RbTlPuF6 (space group P-31c) by r²SCAN+U → atomic volume 20.8 Å³ per atom
orthorhombic Y₂Cu₂Ag (space group Cmmm) by r2SCAN meta-GGA → atomic volume 20.4 Å³ per atom
Co4AsP3O4 (space group Cm) by PET-MAD-S 1.6 (machine-learned potential) → atomic volume 10.9 Å³ per atom
hexagonal YSF by r2SCAN meta-GGA → atomic volume 19.7 Å³ per atom; vs experimental value: volume = 19.75 Å³/atom (diffraction)